Computed values

Compound, Space group, Method, Result, measured
NaCuO2, C2/m, first-order quasi-harmonic phonons in HSE06 (with r2SCAN's k-mesh correction), "HSE06 direction-averaged linear CTE at 300 K 19.2 10⁻⁶/K; Grüneisen γ (300 K, HSE06) 1.05; HSE06 thermal pressure coefficient at 300 K 2.87 MPa/K; K_R (300 K, HSE06) 48.3 GPa; HSE06 isobaric heat capacity at 300 K 78.8 J/(mol K); HSE06 equilibrium volume at 300 K with phonon contributions 11.83 Å³/atom", volume 11.45 Å³/atom (diffraction)
HgBeTe2, No. 122, first-order quasi-harmonic phonons in HSE06 (with r2SCAN's k-mesh correction), "HSE06 direction-averaged linear CTE at 300 K 9.3 10⁻⁶/K; linear expansion coefficient α averaged over 300–1000 K with the HSE06 hybrid functional 10.2 10⁻⁶/K; Grüneisen γ (300 K, HSE06) 1.01; HSE06 thermal pressure coefficient at 300 K 1.36 MPa/K; K_R (300 K, HSE06) 47.8 GPa; HSE06 isobaric heat capacity at 300 K 92.0 J/(mol K)", -
beta-Ge3N4, No. 176, first-order quasi-harmonic phonons in HSE06 (with r2SCAN's k-mesh correction), "HSE06 direction-averaged linear CTE at 300 K 1.3 10⁻⁶/K; linear expansion coefficient α averaged over 300–1000 K with the HSE06 hybrid functional 2.7 10⁻⁶/K; Grüneisen γ (300 K, HSE06) 0.37; HSE06 thermal pressure coefficient at 300 K 0.80 MPa/K; K_R (300 K, HSE06) 198.4 GPa; HSE06 isobaric heat capacity at 300 K 114.1 J/(mol K)", bulk modulus 218 GPa (β)
tetragonal GeO2, -, first-order quasi-harmonic phonons in HSE06 (with r2SCAN's k-mesh correction), "HSE06 direction-averaged linear CTE at 300 K 5.2 10⁻⁶/K; linear expansion coefficient α averaged over 300–1000 K with the HSE06 hybrid functional 6.8 10⁻⁶/K; Grüneisen γ (300 K, HSE06) 1.22; HSE06 thermal pressure coefficient at 300 K 3.67 MPa/K; K_R (300 K, HSE06) 232.6 GPa; HSE06 isobaric heat capacity at 300 K 51.0 J/(mol K)", "linear thermal expansion coefficient 4.51 10⁻⁶/K (tetragonal, 300 K, directional average), Grüneisen parameter 1.166 (rutile, 293 K, thermal, from Hill average bulk modulus, ultrasonic pulse), bulk modulus 250 GPa (rutile type), heat capacity 50.166 J/(mol K) (crII, 298.15 K)"
PtHfO4, No. 74, first-order quasi-harmonic phonons in HSE06 (with r2SCAN's k-mesh correction), "HSE06 direction-averaged linear CTE at 300 K 3.0 10⁻⁶/K; linear expansion coefficient α averaged over 300–1000 K with the HSE06 hybrid functional 4.5 10⁻⁶/K; Grüneisen γ (300 K, HSE06) 0.62; HSE06 thermal pressure coefficient at 300 K 1.61 MPa/K; K_R (300 K, HSE06) 177.2 GPa; HSE06 isobaric heat capacity at 300 K 109.2 J/(mol K)", -
zincblende MgS, -, first-order quasi-harmonic phonons in HSE06 (with r2SCAN's k-mesh correction), "HSE06 direction-averaged linear CTE at 300 K 5.5 10⁻⁶/K; linear expansion coefficient α averaged over 300–1000 K with the HSE06 hybrid functional 6.6 10⁻⁶/K; Grüneisen γ (300 K, HSE06) 0.60; HSE06 thermal pressure coefficient at 300 K 0.96 MPa/K; K_R (300 K, HSE06) 57.9 GPa; HSE06 isobaric heat capacity at 300 K 44.0 J/(mol K)", "MgS (Fm-3m): bulk modulus 78.9 GPa, heat capacity 10.887 cal/(mol K) (298 K); MgS (cubic, Fm-3m): linear thermal expansion coefficient 14.6 10⁻⁶/K"
kyanite (Al2SiO5), No. 2, first-order quasi-harmonic phonons in HSE06 (with r2SCAN's k-mesh correction), "HSE06 direction-averaged linear CTE at 300 K 5.5 10⁻⁶/K; linear expansion coefficient α averaged over 300–1000 K with the HSE06 hybrid functional 7.4 10⁻⁶/K; Grüneisen γ (300 K, HSE06) 1.10; HSE06 thermal pressure coefficient at 300 K 3.03 MPa/K; K_R (300 K, HSE06) 182.3 GPa; HSE06 isobaric heat capacity at 300 K 123.2 J/(mol K)", "linear thermal expansion coefficient 9.5 10⁻⁶/K (kyanite, 298 to 1173 K), bulk modulus 190 GPa (kyanite, K' = 4), heat capacity 121.8 J/(mol K) (kyanite, 298 K); Al2SiO5 (andalusite, Pnnm): Grüneisen parameter 1.283 (298 K)"
AlWO4, No. 12, first-order quasi-harmonic phonons in HSE06 (with r2SCAN's k-mesh correction), "HSE06 direction-averaged linear CTE at 300 K 4.0 10⁻⁶/K; linear expansion coefficient α averaged over 300–1000 K with the HSE06 hybrid functional 5.5 10⁻⁶/K; Grüneisen γ (300 K, HSE06) 1.08; HSE06 thermal pressure coefficient at 300 K 3.10 MPa/K; K_R (300 K, HSE06) 255.9 GPa; HSE06 isobaric heat capacity at 300 K 103.2 J/(mol K)", -
MgTe, No. 216, first-order quasi-harmonic phonons in HSE06 (with r2SCAN's k-mesh correction), "HSE06 direction-averaged linear CTE at 300 K 5.8 10⁻⁶/K; linear expansion coefficient α averaged over 300–1000 K with the HSE06 hybrid functional 6.4 10⁻⁶/K; Grüneisen γ (300 K, HSE06) 0.55; HSE06 thermal pressure coefficient at 300 K 0.64 MPa/K; K_R (300 K, HSE06) 36.2 GPa; HSE06 isobaric heat capacity at 300 K 47.0 J/(mol K)", -
BaZnO2, P3121, first-order quasi-harmonic phonons in HSE06 (with r2SCAN's k-mesh correction), "HSE06 direction-averaged linear CTE at 300 K 10.4 10⁻⁶/K; linear expansion coefficient α averaged over 300–1000 K with the HSE06 hybrid functional 11.5 10⁻⁶/K; Grüneisen γ (300 K, HSE06) 1.31; HSE06 thermal pressure coefficient at 300 K 2.79 MPa/K; K_R (300 K, HSE06) 87.3 GPa; HSE06 isobaric heat capacity at 300 K 87.6 J/(mol K)", -
NaSrCu, No. 63, first-order quasi-harmonic phonons in HSE06 (with r2SCAN's k-mesh correction), "HSE06 direction-averaged linear CTE at 300 K 31.9 10⁻⁶/K; Grüneisen γ (300 K, HSE06) 1.01; HSE06 thermal pressure coefficient at 300 K 1.25 MPa/K; K_R (300 K, HSE06) 11.6 GPa; HSE06 isobaric heat capacity at 300 K 76.5 J/(mol K); HSE06 equilibrium volume at 300 K with phonon contributions 33.89 Å³/atom", -
Sr2CdAs2, Cmc21, first-order quasi-harmonic phonons in HSE06 (with r2SCAN's k-mesh correction), "HSE06 direction-averaged linear CTE at 300 K 14.6 10⁻⁶/K; linear expansion coefficient α averaged over 300–1000 K with the HSE06 hybrid functional 14.9 10⁻⁶/K; Grüneisen γ (300 K, HSE06) 1.29; HSE06 thermal pressure coefficient at 300 K 1.77 MPa/K; K_R (300 K, HSE06) 39.1 GPa; HSE06 isobaric heat capacity at 300 K 123.0 J/(mol K)", -